First-principles data

Task: estimate the r2SCAN meta-GGA result for CeMg4Rh2 (#136).
Answer: shear modulus of elasticity 29 GPa and Young's modulus E 74 GPa

Q: What does r2SCAN meta-GGA give for the Ru/SiGe (100) metal-semiconductor junction?
A: The energy per unit interface area is -0.16 J/m².

Measurements on MnAlF5 (phase not stated) find a Curie-Weiss temperature of -6 K (magnetic susceptibility).
Q: What does r2SCAN+U give for MnAlF5 (#15)?
A: The mean-field critical temperature is 5.3 K, the Curie–Weiss temperature is -6.5 K, the spin wave (SW) bandwidth W_SW is 0.60 meV, the maximum magnon velocity is 0.31 km s⁻¹ and the velocity of the slowest spin waves is 0.02 km s⁻¹.

Task: estimate the r2SCAN+rVV10 result for a-Zr-Ti-Hf-O (cation ratio Zr:Ti:Hf = 51:39:10) (remark: a learned potential made the glass).
Answer: harmonic specific heat at 500 K 0.577 J/(g K) and harmonic specific heat at 600 K 0.597 J/(g K)

Task: estimate the r2SCAN meta-GGA result for Y8FeNi7Bi8 (#216).
Answer: theoretical density 8.73 g/cm^3, E_compound − E_competing phases 92 meV per atom, energy of cohesion 4.37 eV atom⁻¹ and electronic DOS g(E_F) 0.05 per eV per atom

Q: What does r2SCAN meta-GGA give for Hf2GaAl5 (#55)?
A: The plasma energy ħω_p is 6.69 eV, the Fermi-surface rms average of v_F is 8.60 ×10⁵ m/s, the product of electrical resistivity ρ and carrier mean free path λ is 10.0 ×10⁻¹⁶ Ω m², the minimum plasma frequency is 6.48 eV, the largest intraband plasma frequency is 6.79 eV and the resistivity–mean free path product along the best axis is 9.74 ×10⁻¹⁶ Ω m².

Q: What does r2SCAN+rVV10 give for C30H30N4O8 (#2)?
A: The average atomic basin volume of carbon from Bader analysis is 8.9 Å3, the average atomic basin volume of hydrogen from Bader analysis is 5.8 Å3, the average atomic basin volume of oxygen from Bader analysis is 16.8 Å3 and the average atomic basin volume of nitrogen from Bader analysis is 12.8 Å3.

Task: estimate the r2SCAN meta-GGA result for the (101) surface of Ba3TiO5 (I4/mcm) (ending in half a plane of O over O and Ba).
Answer: vertical relaxation of surface oxygen (negative towards the centre of the slab) -0.50 Å

Task: estimate the r2SCAN meta-GGA result for Ca2Fe12P7 (Pm).
Answer: average atomic basin volume of calcium from Bader analysis 11.6 Å3, average atomic basin volume of iron from Bader analysis 11.0 Å3 and average atomic basin volume of phosphorus from Bader analysis 16.8 Å3

Q: What does r2SCAN meta-GGA give for NiInSn2 (#64)?
A: The E_f is -0.06 eV atom⁻¹.

Q: What does r2SCAN meta-GGA give for La2Ag2Sn (#71)?
A: The L* (CIELAB colour) is 77, the CIE 1976 a* coordinate is 0.00, the CIE b* is 1 and the metric chroma C*_ab is 1.

Task: estimate the r2SCAN meta-GGA result for Sc2Ag3In3 (#47).
Answer: ε′(633 nm) -3.3 and ε_2 at 633 nm 11

Measurements on ThOTe (P4/nmm) find an optical gap of 1.45 eV (at an unstated temperature, by optical absorption, on a single crystal).
Task: estimate the HSE06 hybrid DFT result for thorium oxytelluride (#129).
Answer: calculated band gap 1.42 eV

Q: What does PET-OMAD-S (machine-learned potential) give for Ta3Nb2Au (#123)?
A: The C44 is 50.31 GPa, the Poisson's ratio (Voigt–Reuss–Hill average) is 0.391, the polycrystalline P-wave velocity is 3.999 km s⁻¹, the isotropic aggregate V_S is 1.693 km s⁻¹ and the Θ_D (elastic) is 219.5 K.

Q: What does HSE06 hybrid DFT give for the (10-10) surface of 2H-CuScO2 (P63/mmc) (ending in CuO2 over 2 Sc, from the bulk band edges)?
A: The surface EA is 2.07 eV.

Task: estimate the r2SCAN with spin–orbit coupling result for HfZrFe2 (#123).
Answer: orbital moment of Fe for c-axis magnetisation 0.017 μB

Task: estimate the r2SCAN meta-GGA result for La2MnPd3Sb4 (#115).
Answer: maximum integrated spin magnetization within an atomic sphere 4.00 μB

Task: estimate the r2SCAN meta-GGA result for Pd5CuIn2 (#55).
Answer: reflectance at 450 nm 56 %, reflectance at 550 nm 65 %, reflectance at 633 nm 68 % and reflectance at 650 nm 68 %

Q: What does r2SCAN+rVV10 give for Sn3GeTe4 (#160)?
A: The hydrostatic bulk modulus is 36.1 GPa.

Task: estimate the r2SCAN meta-GGA result for NiScIO6 (#163).
Answer: electric field gradient V_zz at Ni -0.50 ×10²¹ V/m², η of the EFG at Ni 0.00, absolute value of eQV_zz/h at the nickel nucleus 1.98 MHz, maximum nickel nuclear quadrupole resonance (NQR) frequency 0.988 MHz, electric field gradient V_zz at Sc 3.73 ×10²¹ V/m² and η of the EFG at Sc 0.00

Q: What does r2SCAN meta-GGA give for Cu2SF (R-3m)?
A: The reflectance at 450 nm is 17 %, the reflectance at 550 nm is 21 %, the reflectance at 633 nm is 7 % and the reflectance at 650 nm is 8 %.

Task: estimate the r2SCAN meta-GGA result for Ca2AcCuS4 (Cmcm).
Answer: energy above the convex hull 16 meV per atom, energy of cohesion 4.99 eV atom⁻¹, theoretical density 4.56 g/cm^3 and formation energy with SOC -2.065 eV atom⁻¹

Task: estimate the PET-OMat-S (machine-learned potential) result for RuRh3 (#123).
Answer: frequency of the lowest Γ-point optical mode (negative values denote imaginary frequencies) 131.3 cm-1

Task: estimate the r2SCAN+rVV10 result for C14H13N5O2S (#2).
Answer: energy above the convex hull 316 meV per atom, energy of cohesion 4.91 eV atom⁻¹ and theoretical density 1.54 g/cm^3